Calculated properties

At the r²SCAN level, intermetallic Zr2PdAl3 (R-3m, #166) shows a mean atomic volume of 17 A^3/atom.

At the GGA-PBEsol level, the strontium zinc oxide SrZnO2 (Pnma, #62) (at p = 8 GPa) shows a mean atomic volume of 12 A^3/atom. In the lab, SrZnO2 (Pnma) at ambient pressure shows a volume of 13.90 Å³/atom (diffraction).

According to r²SCAN+rVV10, the cesium lanthanum cerium selenide Cs2LaCeSe4 (P-3m1, #164) has a mean atomic volume of 35 A^3/atom.

According to r²SCAN, Mg3Sc2GeS4 (C2/m, #12) has a mean atomic volume of 19 A^3/atom.

At the r²SCAN+rVV10 level, K2AtBr (R-3m, #166) shows a mean atomic volume of 40 A^3/atom.

At the r²SCAN+rVV10 level, the sodium mercury indium bromide Na2HgIn2Br6 (C2/m, #12) shows a mean atomic volume of 33 A^3/atom.

At the r²SCAN level, intermetallic Hf3NbMn4 (Pmmm, #47) shows a mean atomic volume of 17 A^3/atom.

According to r²SCAN+U, CuO (C2/c) has a mean atomic volume of 10 A^3/atom. Experimentally, CuO (Cc) has a volume of 10.16 Å³/atom (diffraction).